First-principles data

Sr5Se14 in No. 81
functional: r2SCAN+rVV10
V/N: 26.5 Å³/atom

LiBeP in No. 129, +1.5% uniaxial deformation along [001]
functional: DFT (PBEsol)
V/N: 12.9 Å³/atom
experimental value: unstrained LiBeP (P4/nmm): volume 13.15 Å³/atom (diffraction)

RhPd2PtSn2 in No. 26
functional: r2SCAN meta-GGA
V/N: 16.6 Å³/atom

TiMo2Nb3C3 in R3
functional: r2SCAN+SOC
V/N: 13.3 Å³/atom